Formula  Space group  System  Theory  Remark  Result  experiment
WC-type NbN  -  under biaxial strain of +1% in the (11-20) plane  DFT-PBEsol  -  density of states N(E) averaged over approximately EF ± 0.2 eV 0.111 states/eV per atom; unscreened plasma energy averaged over polarisation directions 1.600 eV; bulk resistivity × MFP, directional mean 62.17 10⁻¹⁶ Ω m²; strain-induced change in total energy 4.879 meV atom⁻¹; average in-plane stress (σxx + σyy)/2 (tensile > 0) 7.230 GPa  NbN (Fm-3m): plasma energy 10.6 eV (film, ellipsometry)
NaCu2  P6/mmm, no. 191  -  DFT-r2SCAN  -  density of states N(E) averaged over approximately EF ± 0.2 eV 0.262 states/eV per atom; ⟨vF⟩ 10.37 10⁵ m/s; G_VRH 15.85 GPa; Hill-averaged Young's modulus 41.13 GPa; C11 92.13 GPa; C12 54.34 GPa  -
TiNi2Zr  Fm-3m, no. 225  -  DFT-PBEsol  -  density of states N(E) averaged over approximately EF ± 0.2 eV 1.299 states/eV per atom; ⟨vF⟩ 3.143 10⁵ m/s  -
Hf2Ta3C5  Immm  (010) surface, 6.8 Å film  DFT-PBE  -  density of states N(E) averaged over approximately EF ± 0.2 eV 0.198 states/eV per atom  -
C15 CaPt2  Fd-3m, no. 227  -  LDA+SOC  -  density of states N(E) averaged over approximately EF ± 0.2 eV 0.688 states/eV per atom  -
MnP(100) surface  Pnma, no. 62  10.3 Å slab  DFT-r2SCAN  -  density of states N(E) averaged over approximately EF ± 0.2 eV 0.486 states/eV per atom; DOS spin polarization near EF -13.03 %; largest on-site spin moment 2.662 Bohr magnetons  -
beta-Sn  I4_1/amd, no. 141  under 8 GPa pressure  DFT (LDA)  -  density of states N(E) averaged over approximately EF ± 0.2 eV 0.414 states/eV per atom; ⟨vF⟩ 13.74 10⁵ m/s  -
AlB2-type ScB2  -  -  DFT-PBE  -  density of states N(E) averaged over approximately EF ± 0.2 eV 0.303 states/eV per atom; ⟨vF⟩ 6.043 10⁵ m/s  -
WGa2B2  Imm2  -2.4% biaxial strain in the (100) plane  DFT (LDA)  doubtful  density of states N(E) averaged over approximately EF ± 0.2 eV 0.063 states/eV per atom  -
AuGa2  Fm-3m  -2.4% uniaxial strain along [001]  DFT-r2SCAN  -  density of states N(E) averaged over approximately EF ± 0.2 eV 0.288 states/eV per atom; ⟨vF⟩ 11.67 10⁵ m/s; unscreened plasma energy averaged over polarisation directions 7.723 eV; Drude ħω_p (ab-plane component) 7.859 eV; c-axis Drude plasma frequency 7.444 eV; bulk resistivity × MFP, directional mean 10.79 10⁻¹⁶ Ω m²  -
HfB2  P6/mmm, no. 191  cell parameters taken from AlB2  vdW-DF-cx  -  density of states N(E) averaged over approximately EF ± 0.2 eV 0.089 states/eV per atom; unscreened plasma energy averaged over polarisation directions 5.064 eV; Drude ħω_p (ab-plane component) 5.171 eV; c-axis Drude plasma frequency 4.843 eV; bulk resistivity × MFP, directional mean 20.38 10⁻¹⁶ Ω m²; bulk resistivity × MFP, basal plane 19.49 10⁻¹⁶ Ω m²  -
TiAgAl  I4mm, no. 107  cell parameters taken from TiCuAl  DFT-PBE  -  density of states N(E) averaged over approximately EF ± 0.2 eV 0.539 states/eV per atom; ⟨vF⟩ 3.751 10⁵ m/s  -
TaS2  -  2D sheet, bilayer, parallel stacking, S over S  LDA (VWN)  -  density of states N(E) averaged over approximately EF ± 0.2 eV 0.756 states/eV per atom  -
AgAl6  R-3  -  DFT-PBEsol  -  density of states N(E) averaged over approximately EF ± 0.2 eV 0.360 states/eV per atom  -
Pt2CuAl  P4/mmm, no. 123  -  DFT (LDA)  -  density of states N(E) averaged over approximately EF ± 0.2 eV 0.182 states/eV per atom  -
AlB2-type NbB2  P6/mmm  -  DFT-r2SCAN  -  density of states N(E) averaged over approximately EF ± 0.2 eV 0.327 states/eV per atom; ⟨vF⟩ 8.532 10⁵ m/s; unscreened plasma energy averaged over polarisation directions 8.636 eV; Drude ħω_p (ab-plane component) 8.510 eV; c-axis Drude plasma frequency 8.884 eV; bulk resistivity × MFP, directional mean 6.040 10⁻¹⁶ Ω m²  -
fluorite-type LaH2  Fm-3m, no. 225  +3% biaxial strain in (001), no Poisson relaxation  DFT (LDA)  -  density of states N(E) averaged over approximately EF ± 0.2 eV 0.333 states/eV per atom; ⟨vF⟩ 4.899 10⁵ m/s; strain-induced change in total energy 11.41 meV atom⁻¹; average in-plane stress (σxx + σyy)/2 (tensile > 0) 4.106 GPa  -
ZrTaC2  R-3m, no. 166  -  DFT-r2SCAN  -  density of states N(E) averaged over approximately EF ± 0.2 eV 0.267 states/eV per atom; ⟨vF⟩ 7.711 10⁵ m/s  -
Rb  Im-3m  -0.8% biaxial strain in the (001) plane  PBE+SOC  -  density of states N(E) averaged over approximately EF ± 0.2 eV 0.763 states/eV per atom; ⟨vF⟩ 8.063 10⁵ m/s; unscreened plasma energy averaged over polarisation directions 4.326 eV; Drude ħω_p (ab-plane component) 4.333 eV; c-axis Drude plasma frequency 4.311 eV; bulk resistivity × MFP, directional mean 22.28 10⁻¹⁶ Ω m²  unstrained Rb (Im-3m): plasma energy 3.65 eV (from optical plasma edge, core polarisation neglected)
rock-salt ScN  -  under biaxial strain of +2.25% in the (001) plane  WC  -  density of states N(E) averaged over approximately EF ± 0.2 eV 0.026 states/eV per atom; strain-induced change in total energy 15.93 meV atom⁻¹; average in-plane stress (σxx + σyy)/2 (tensile > 0) 9.420 GPa  -
AlB2-type VB2  P6/mmm, no. 191  -  DFT-PBEsol  -  density of states N(E) averaged over approximately EF ± 0.2 eV 0.391 states/eV per atom; ⟨vF⟩ 5.073 10⁵ m/s; G_VRH 256.2 GPa; Hill-averaged Young's modulus 598.0 GPa; C11 711.0 GPa; C12 124.6 GPa  Young's modulus 510 GPa
B2 OsSi  -  -  DFT-PBEsol  doubtful  density of states N(E) averaged over approximately EF ± 0.2 eV 0.147 states/eV per atom  -
AgCuSn2  P3m1, no. 156  -  DFT-PBE  -  density of states N(E) averaged over approximately EF ± 0.2 eV 0.437 states/eV per atom  -
TiWN2  P-6m2, no. 187  cell parameters taken from HfWN2  DFT-PBEsol  -  density of states N(E) averaged over approximately EF ± 0.2 eV 0.148 states/eV per atom; ⟨vF⟩ 2.242 10⁵ m/s  -